Computed values

With EAM (force field), we obtain for Al2 Cu1 Ti1 (space group P-6m2) an atomic volume of 16.0 Å³ per atom.
Experimentally, Au1 K1 Te1 (P63/mmc) has a volume of 30.36 Å³/atom (diffraction). Calculations on Au1 K1 Te1 (space group P6<sub>3</sub>/mmc) with r2SCAN+rVV10 yield an atomic volume of 30.3 Å³ per atom.
In the lab, B2 Be1 Ca1 O5 (P21/c) shows a volume of 9.16 Å³/atom (diffraction). Calculations on B2 Be1 Ca1 O5 (space group P2<sub>1</sub>/c) with r²SCAN yield an atomic volume of 9.1 Å³ per atom.
Calculations on Cs1 Ga2 I7 (space group C2) with r2SCAN+rVV10 yield an atomic volume of 42.2 Å³ per atom.
Calculations on Ga2 Li2 Mg1 (space group I4<sub>1</sub>/amd) with GGA-PBE yield an atomic volume of 18.9 Å³ per atom.
Experiment gives Pt (Fm-3m) at ambient pressure a volume of 15.09 Å³/atom (diffraction). With SevenNet-0 (machine-learned potential), we obtain for face-centered cubic platinum (at 10 GPa) an atomic volume of 15.2 Å³ per atom.
Calculations on GaSbBP3 (space group P3m1) with GGA-PBEsol yield an atomic volume of 19.2 Å³ per atom.
Calculations on CdCl2-type CdBr2 (space group R-3m) with DFT-LDA yield an atomic volume of 27.0 Å³ per atom.